Computed values

compound & symmetry & system & method & remark & result & experiment \\
\hline
SnHF$_5$ & C2/c & - & r2SCAN+rVV10 & - & computed energy gap 5.02 eV & - \\
Cu$_2$Te$_2$O$_5$Br$_2$ & P$\bar{4}$ & 300 K & DFT-r2SCAN & - & lattice thermal conductivity κ$_L$ 0.81 W/(m·K); lattice thermal conductivity κ$_l$ in the absence of isotopic disorder 0.81 W/(m·K); polycrystalline lattice thermal conductivity (100 nm grain size) 0.69 W/(m·K); lattice thermal diffusivity α$_L$ 0.42 mm²/s; heat capacity at constant volume (C$_v$) 1.90 MJ/(m³ K); heat-capacity-weighted anharmonic linewidth (% of frequency) 3.1 & - \\
Mg2MnIn3S8 & C2/m & - & DFT-r2SCAN & - & relative change in magnetic moment per unit volumetric strain, (dM/M)/(dV/V) 0.34; K 70.9 GPa & - \\
Ag$_2$Cs$_2$SiC$_3$ & Pmm2 & - & r2SCAN+D3(BJ) & - & low-frequency dielectric constant 6.9 & - \\
Ir$_2$NiF$_8$ & C2/m & - & r2SCAN+U & - & size of the spin moment per nickel atom with spin-orbit interaction included 1.76 μ_B; size of the spin moment per iridium atom with spin-orbit interaction included 0.48 μ_B & - \\
SrZrAs2 & R-3m & - & r2SCAN+rVV10 & - & magnitude of the Zr quadrupole coupling constant 8.38 MHz; highest-frequency Zr NQR line 2.52 MHz; V$_{zz}$(As) -1.59 ×10²¹ V/m²; As-site field-gradient asymmetry parameter 0.00; magnitude of the As quadrupole coupling constant 12.0 MHz; highest-frequency As NQR line 5.98 MHz & - \\
BaHgS2 & Pmc21 & holes & r2SCAN with spin–orbit coupling & - & (S²σ/τ)_max at T = 300 K 7.2 ×10¹⁰ W/(m K² s); (S²σ/τ)_max at T = 600 K 14 ×10¹⁰ W/(m K² s); (S²σ/τ)_max at T = 900 K 21 ×10¹⁰ W/(m K² s) & - \\
Na2Zn2(C2O4)3·2H2O & P21/c & - & r2SCAN+rVV10 & - & ⟨V$_{Bader}$⟩(Na) 8.4 Å³; ⟨V$_{Bader}$⟩(Zn) 9.0 Å³; ⟨V$_{Bader}$⟩(H) 1.6 Å³; ⟨V$_{Bader}$⟩(C) 5.1 Å³; ⟨V$_{Bader}$⟩(O) 16.1 Å³ & - \\
ScZrY$_2$P$_2$ & Immm & under biaxial strain of -0.8% in the (001) plane & r2SCAN+D3(BJ) & - & volume per atom 20.2 Å³/atom & - \\
Zr3RhCo2Ga3 & P-62m & - & HSEsol & - & DOS within ~0.2 eV of E$_F$ 0.438 states/eV per atom & - \\
YPSe$_2$S$_2$ & P$\bar{1}$ & - & r2SCAN+rVV10 & - & monolayer thickness between outermost atomic centers 5.47 Å; bulk layer spacing d 7.11 Å; closest atomic contact between neighboring layers 3.67 Å & - \\
Y6BiAs2Se3 & C2/m & - & r2SCAN+rVV10 & - & Y 4d orbital occupancy per atom 2.1; Bi 6s orbital occupancy per atom 1.5; occupied Bi 6s band centre relative to E$_F$ -11.54 eV; Bi 6p orbital occupancy per atom 3.8; occupied Bi 6p band centre relative to E$_F$ -2.84 eV; As 4s orbital occupancy per atom 1.5 & - \\
Pd$_6$NiTi & P4/mmm & - & DFT-r2SCAN & - & magnetic moment 0.00 μB/atom & - \\
TiSn3O8 & Immm & electrons & r2SCAN with spin–orbit coupling & - & Seebeck coefficient S at T = 300 K and doping concentration 1e+18 cm⁻³ -552 μV K⁻¹; Seebeck coefficient S at T = 300 K and doping concentration 1e+19 cm⁻³ -356 μV K⁻¹; Seebeck coefficient S at T = 300 K and doping concentration 1e+20 cm⁻³ -180 μV K⁻¹; Seebeck coefficient S at T = 300 K and doping concentration 1e+21 cm⁻³ -72 μV K⁻¹ & - \\
TiB$_2$ & R$\bar{3}$m & - & rMS-RPBEl & - & computed energy gap 0.00 eV & TiB2 (phase not stated): band gap = 0 eV (a metal, no gap) \\
Sc$_6$Ge$_2$SiS$_3$ & C2/m & - & DFT-r2SCAN & - & real dielectric function ε$_1$(633 nm) 3.9; ε$_2$ at 633 nm 14 & - \\
chalcostibite CuSbS$_2$ & - & - & DFT-HSE06 & - & computed energy gap 1.60 eV & optical gap = 1.4 eV (taken as an indirect edge, at an unstated temperature, by diffuse reflectance, on a powder) \\
ZrCuNaTeSe$_2$ & Cmcm & - & DFT-r2SCAN & - & V$_{zz}$(Na) -0.22 ×10²¹ V/m²; Na-site field-gradient asymmetry parameter 0.94; magnitude of the Na quadrupole coupling constant 0.564 MHz; highest-frequency Na NQR line 0.321 MHz; V$_{zz}$(Cu) 0.77 ×10²¹ V/m²; Cu-site field-gradient asymmetry parameter 0.97 & - \\
SnTe$_{4}$Tl$_{2}$Zn & I-42m, No. 121 & - & r2SCAN+rVV10 & - & Tl 6s orbital occupancy per atom 1.9; barycentre of the filled part of the Tl 6s band referenced to the valence band edge E$_v$ -4.95 eV; Tl 6p orbital occupancy per atom 1.1; Zn 3d orbital occupancy per atom 10; barycentre of the filled part of the Zn 3d band referenced to the valence band edge E$_v$ -6.92 eV; Sn 5s orbital occupancy per atom 1.4 & - \\
hexagonal Cr$_2$AlC(0001) on top of orthorhombic Ca$_2$Si(011) & - & - & r2SCAN+rVV10 & this method failed a lab check: work of separation & ideal work of separation 2.37 J/m² & - \\
Al$_4$Ni$_2$Co & R$\bar{3}$m & (0001) surface, 19.4 Å slab & rev-vdW-DF2 & - & DOS within ~0.2 eV of E$_F$ 0.229 states/eV per atom & - \\
HgF2 & Fm-3m & - & optB88-vdW & - & volume per atom 14.7 Å³/atom & volume = 14.17 Å³/atom (diffraction) \\
Mg$_{15}$La & P$\bar{6}$m2 & - & DFT-r2SCAN & - & volume-normalised absorption cross-section of a small spherical particle in water over 400–700 nm 8.8 μm²/μm³; volume-normalised absorption cross-section of a small spherical particle in water over 700–1350 nm 1.9 μm²/μm³ & - \\
Pt3Se2 & R32 & - & DFT-r2SCAN & - & Pt 5d orbital occupancy per atom 8.9; occupied Pt 5d band centre relative to E$_F$ -3.44 eV; Se 4p orbital occupancy per atom 4.2; occupied Se 4p band centre relative to E$_F$ -5.39 eV & - \\